Simulation summary

| Crystal | Space group | observed | Theory | Harmonic heat capacity at 298 K by a learned potential [J/(mol K)] |
|---|---|---|---|---|
| trigonal AlSnTaO6 | P321, #150 | - | PET-MAD, harmonic, at constant volume, on a structure that the potential relaxed and DFT didn't | 160.2 |
| orthorhombic La2TeO6 | P212121, #19 | - | PET-OMat, harmonic, at constant volume, on a structure that the potential relaxed and DFT didn't | 179.1 |
| W6Ge | P4/nmm | - | PET-MAD, harmonic, at constant volume, on a structure that the potential relaxed and DFT didn't | 166.6 |
| ZnF2 | Pa-3 | ZnF2 (P42/mnm): heat capacity 65.65 J/(mol K) (298.15 K) | a learned potential, harmonic, at constant volume, without any electrons' part, on a structure that the potential relaxed and DFT didn't | 63.9 |
| orthorhombic Tl2HgS2 | Pnnm, #58 | - | a learned potential, harmonic, at constant volume, without any electrons' part, on a structure that the potential relaxed and DFT didn't | 119.0 |
| tetragonal NaHgBeInTe4 | I-4, #82 | - | a learned potential, harmonic, at constant volume, on a structure that the potential relaxed and DFT didn't | 187.2 |
| orthorhombic LiGaSe2 | Pna21, #33 | heat capacity 96.2 J/(mol K) (295 K, calorimetry) | a learned potential, harmonic, at constant volume, without any electrons' part, on a structure that the potential relaxed and DFT didn't | 90.4 |
| Ru2WO6 | P321 | - | PET-OMat, harmonic, at constant volume, on a structure that the potential relaxed and DFT didn't | 165.6 |
| orthorhombic BaAu2SiSe4 | C2221, #20 | - | a learned potential, harmonic, at constant volume, without any electrons' part, on a structure that the potential relaxed and DFT didn't | 187.2 |
| triclinic TiSnF6 | P1, #1 | - | a learned potential, harmonic, at constant volume, on a structure that the potential relaxed and DFT didn't | 166.4 |
| CdBeO2 | Pca21 | - | PET-MAD, harmonic, at constant volume, on a structure that the potential relaxed and DFT didn't | 70.0 |
| orthorhombic VO | Pmmn, #59 | VO (Fm-3m): heat capacity 10.86 cal/(mol K) (298 K) | a learned potential, harmonic, at constant volume, without any electrons' part, on a structure that the potential relaxed and DFT didn't | 40.0 |